Computed values

Cs2BiInI6 [C2/m, monoclinic] by r²SCAN => mass per unit volume 4.54 g/cm^3, formation energy with respect to competing phases 26 meV atom⁻¹, E_coh 2.42 eV/atom
ZnIn2SnTe4 [P3m1] by HSE => calculated E_g 0.5 eV
CdHgSe2 [P-4m2, tetragonal] by r²SCAN => mean atomic volume 29 Å³/atom
CaIrGe3 [I4mm, tetragonal] by r²SCAN => mean atomic volume 19 Å³/atom
CuVO3 [R32] by GGA-PBE => mass per unit volume 1.05 g/cm^3, E_coh 5.39 eV/atom
W2AlN [P6_3/mmc, hexagonal] by r²SCAN => lowest ω_opt(Γ) (< 0 if imaginary) 13.02 cm^-1
SrZn5 [P6/mmm, hexagonal], at the lattice parameters of LaZn5 by LDA (VWN) => calculated E_g 0.0 eV
YThSbTe [P4/mmm] by r²SCAN => mass per unit volume 7.63 g/cm^3, formation energy with respect to competing phases 47 meV atom⁻¹, E_coh 5.02 eV/atom, density of states at the Fermi energy 0.70 per eV per atom
K3Mn2F7 [I4/mmm], transition: Néel by r²SCAN+U fit to orders => Weiss temperature θ from a fit to spin-configuration energies -113 K, width of the magnon spectrum from mapping the energies of magnetic orders onto a spin model 11 meV, magnon velocity from energy mapping 4.5 km/s
VSnS4 [C2/m, monoclinic], two-dimensional crystal, 1L nanosheet by PBE+D3(BJ) => cleaving energy 0.4 J/m^2
Co2MnS6 [P2_1/c, monoclinic] by GGA-PBE => maximum on-site magnetic moment 0.55 Bohr magnetons, saturation magnetic polarisation J_s 0.09 T, modulus of the electron spin polarization P(E_F) 93 %
B1 scandium monoselenide by SCAN => average DOS within approximately ±0.2 eV of the Fermi level 0.591 states/eV per atom, average electron speed at the Fermi level 6.812 10⁵ m/s
Zr2GeSiO8 [I-4, tetragonal] by r²SCAN => mean atomic volume 10 Å³/atom
K2NiF4-type distrontium titanate by r²SCAN (remark: without LO-TO splitting) => maximum zone-center phonon frequency (no LO-TO splitting) 564 cm^-1; vs observed: highest zone-centre phonon = 578 cm⁻¹ (powder, Raman)
B9O [C2/m, monoclinic], start: r²SCAN by GW (G₀W₀@r²SCAN) => calculated E_g 3.7 eV
In2SeS [P-3m1, trigonal], two-dimensional crystal, 1L nanosheet by PBE+D3(BJ) => cleaving energy 0.3 J/m^2
WRh6Pt2Zn [P4/mmm, tetragonal] by r²SCAN => shear modulus 119 GPa, Young modulus 310 GPa
RbLiAg3Cl5 [P1] by HSE => total magnetic moment per atom 0.0 μB per atom
Ga4Al2P3Sb3 [P-4m2, tetragonal], 22% unlike-species pairs, P-4m2 ordering by GGA-PBE => mean atomic volume 25 Å³/atom
NaTa2Nb2O6 [P4/mmm, tetragonal] by r²SCAN+rVV10 => mean atomic volume 13 Å³/atom
AlB2-type TiB2 [P6/mmm] by GGA-PBEsol => average DOS within approximately ±0.4 eV of the Fermi level 0.130 states/eV per atom, G_VRH 269.6 GPa, Young's modulus (Voigt–Reuss–Hill average) 604.4 GPa, C11 676.0 GPa, C12 71.69 GPa, C13 110.5 GPa; vs observed: shear modulus = 263 GPa, Young's modulus = 570 GPa (ceramic, commercial tile, manufacturer's static value), C11 = 654.4 GPa (single crystal, 300 K), C12 = 48.98 GPa (single crystal, 300 K), C13 = 98.4 GPa (single crystal, 300 K, rectangular parallelepiped resonance)
Cs2Au2ICl5 [Pmm2] by r²SCAN+rVV10 => mass per unit volume 5.13 g/cm^3, formation energy with respect to competing phases 7 meV atom⁻¹, E_coh 2.95 eV/atom
Y2IO6Cl [P21212] by r²SCAN => mean atomic volume 15 Å³/atom
BiMnCrTe4 [R3m, rhombohedral] by r²SCAN+rVV10 => mean atomic volume 28 Å³/atom
Nb2PTe2 [P6_3/mmc, hexagonal] by r²SCAN+rVV10 => mass per unit volume 6.98 g/cm^3, formation energy with respect to competing phases 78 meV atom⁻¹, E_coh 5.12 eV/atom, density of states at the Fermi energy 0.60 per eV per atom
Na2SiN2 [Ibam, orthorhombic] by r²SCAN => total magnetic moment per atom 0.0 μB per atom
cubic antiperovskite Ca3NSb by GGA-PBE => mean atomic volume 23 Å³/atom; vs observed: volume = 22.87 Å³/atom (diffraction)
brucite Mg(OH)2 [P-3m1] by HSE06+D3 => total magnetic moment per atom 0.0 μB per atom
CsAu3S2 [P-3m1, trigonal] by r²SCAN => hole conductivity effective mass (directional harmonic mean) 0.587 m₀
In2ZrF6 [I4_1, tetragonal] by GGA-PBE => total magnetic moment per atom 0.0 μB per atom
KSnSb [R-3m, rhombohedral] by r²SCAN+rVV10 => total magnetic moment per atom 0.0 μB per atom
β′-CuZn by SevenNet-0 (machine-learned potential) => bulk modulus K 116 GPa; vs observed: bulk modulus = 116.2 GPa (298 K, adiabatic)